First-principles data

r²SCAN+rVV10 run on MgAgAs (F-43m) finished: mean atomic volume = 20.4 Å3/atom; vs expt.: volume = 20.25 Å³/atom (diffraction)
DFT (PBE) run on c-BP finished: relative permittivity εr (electronic contribution, averaged over directions) = 9.184, direction-averaged n(0) = 3.030, birefringence (ne − no) = 0.000; vs expt.: electronic permittivity = 8.2 (zinc-blende), refractive index = 3
DFT-LDA run on KYS2 (R-3m) finished: lowest q = 0 optical phonon frequency ν_opt (minus sign if imaginary) = 115.2 cm-1
rev-vdW-DF2 run on Mg2In2Te5 (P-3m1) finished: theoretical density = 5.17 g cm⁻³, E_hull (compound itself excluded from the hull) = 20 meV per atom